Computed values

SevenNet-0 (machine-learned potential) gives Zn substituting for Pd (4-fold site) in La2Pd3IrSn4 [C222] (1 in 9) a substitution energy of 0.83 eV.
HSE gives AgNpO2(SeO3) [P21/c] a calculated least direct gap of 3.97 eV.
r2SCAN with HSE06 band edges gives the point defect P_{O} in tetragonal LaZnPO [P4/nmm, tetragonal] (in the growth limit that most favours this defect) a formation energy with Fermi level in mid gap of 3.63 eV.
r2SCAN+rVV10 predicts that Rb4PdP2S8 [P-1] has an electron effective mass of 3.80 m_e.
r²SCAN gives Nb2VW2Mo4 [C2/m] a unscreened plasma energy of free electrons of 7.02 eV, a least unscreened plasma energy over polarisations of 6.71 eV, a lowest plasmon of 11.02 eV, a plasmonic quality −ε1/ε2 at 633 nm of 0.12, a sunlight absorbed by an opaque piece of 33 % and a daylight through a 10 nm film of 16 %.
HSE06 with r2SCAN's spin-orbit shift gives a bilayer with Mg(OH)2 on top of GaSe a calculated lower sheet's gap of 2.98 eV and a calculated upper sheet's gap of 4.69 eV.
r2SCAN+rVV10 gives monoclinic Ge7F16 [Cc, monoclinic] an exfoliation energy without relaxing the layer of 127.3 meV/Å², a layer spacing in the crystal of 8.88 Å and a shortest contact between layers of 2.70 Å.
PBEsol + spin-orbit coupling predicts that Ni2HfGa [Fm-3m] has a plasma energy of 4.2 eV, a root mean square Fermi speed of 0.36 ×10⁶ m/s, a states of both spins at Fermi level of 0.71 per eV per atom, an electron phonon coupling lambda of 0.87, a transport electron phonon coupling of 0.94 and a phonon energy below which half of the transport coupling lies of 7.2 meV.
HSE06+D3(BJ) predicts that monoclinic C3H6NSb [C2/c, monoclinic] (pressurized to 1 GPa) has a volume of 10.7 Å³/atom. In the lab, C3H6NSb (C2/c) at ambient pressure shows a volume of 12.48 Å³/atom (173 K, diffraction).
r²SCAN predicts that hexagonal CaAlAsO [P6_3mc, hexagonal] (calculated at 600 K) has a lattice thermal conductivity (a) of 5.0 W/(m K), a lattice thermal conductivity (b) of 5.0 W/(m K) and a lattice thermal conductivity (c) of 3.1 W/(m K).
r²SCAN gives tetragonal YSc4In15 [P4/mmm, tetragonal] a resistivity times mean free path along worst axis of 12.8 ×10⁻¹⁶ Ω m².
r²SCAN gives P on Si's site next to Sc on Si's site in 4H-SiC [P63mc] a transition level above valence band (+1/0) of -0.08 eV.
PBEsol+DMFT predicts that tetragonal V3Mo2Ru [P4/mmm, tetragonal] has a largest lasting moment of a d shell in the paramagnet of 0.128 μB, a largest instantaneous moment of a d shell of 1.829 μB and a mass enhancement of the quasiparticles of 1.175.
EAM (force field) predicts that Ti7Co6 [R-3m] (remark: doubtful: it relaxed to a cell whose proportions differ from the given one's by over 8%) has a volume of 14.4 Å³/atom.
LDA gives tetragonal MoCoNi2 [P4/mmm, tetragonal] a density of states within about 0.2 eV of the Fermi level of 1.474 states/eV per atom and a mean Fermi velocity of 2.096 10⁵ m/s.
r2SCAN+U gives orthorhombic KSrTiF6 [Imma, orthorhombic] an energy above hull of 68 meV/atom and a density of 3.23 g/cm³.
r²SCAN gives monoclinic Y3NiPd [C2/m, monoclinic] an absorption of a small sphere in water (400 to 700 nm) of 21 μm²/μm³ and an absorption of a small sphere in water (700 to 1350 nm) of 5.8 μm²/μm³.
r2SCAN+U predicts that MnVO3-II has an electron density of states mass of 3.0 m_e, an effective density of conduction states at 300 K of 1.3e+20 per cm³, a distance to the next conduction band of its spin of 0.62 eV, a hole mass of 4.6 m_e, a hole density of states mass of 4.9 m_e and an effective density of valence states at 300 K of 2.8e+20 per cm³.
r²SCAN predicts that orthorhombic ThCoGe [Cmcm, orthorhombic] has an absorption of a small sphere in water (400 to 700 nm) of 16 μm²/μm³ and an absorption of a small sphere in water (700 to 1350 nm) of 6.0 μm²/μm³.
r²SCAN gives orthorhombic Mg2Rh3In3 [Immm, orthorhombic] a colour CIELAB (L*) of 75, a colour CIELAB (a*) of 1, a colour CIELAB (b*) of 4 and a colour CIELAB (C*) of 4.
vdW-DF2 predicts that HfZrInN [P2/c] (2 + 2 superlattice) has a calculated band gap of 0.00 eV.
r²SCAN predicts that orthorhombic Al3PAs2 [Imm2, orthorhombic] has a lowest optical phonon at the zone centre (negative if imaginary) of 104.2 cm⁻¹, a mean lattice thermal conductivity at 300 K of 56.00 W/(m K) and a mean lattice thermal conductivity at 300 K with a single isotope of each element of 56.00 W/(m K).
r2SCAN+U gives tetragonal Ca3Mn2Si3O12 [I4_1/a, tetragonal] a rms displacement at 298 K (Ca, c) of 0.076 Å, a rms displacement at 298 K (Ca, perpendicular to c) of 0.079 Å, a rms displacement at 298 K (Mn, c) of 0.062 Å, a rms displacement at 298 K (Mn, perpendicular to c) of 0.064 Å, a rms displacement at 298 K (Si, c) of 0.062 Å and a rms displacement at 298 K (Si, perpendicular to c) of 0.066 Å.
GGA-PBEsol gives tetragonal ordered Cs0.5Rb0.5CdP [P4mm, tetragonal] (+1.6% biaxial strain parallel to (001), zero out-of-plane strain) a lowest optical phonon at the zone centre (negative if imaginary) of 59.66 cm⁻¹.